crystal & space group & lab value & theory & volume [Å³/atom] \\
\hline
anatase-type zirconium(IV) oxide & I41/amd & ZrO2 (P21/c): volume = 11.72 Å³/atom (diffraction) & DFT (LDA) & 14 \\
L12 TaRh3 & - & volume = 14.38 Å³/atom (diffraction) & DFT-PBEsol & 14 \\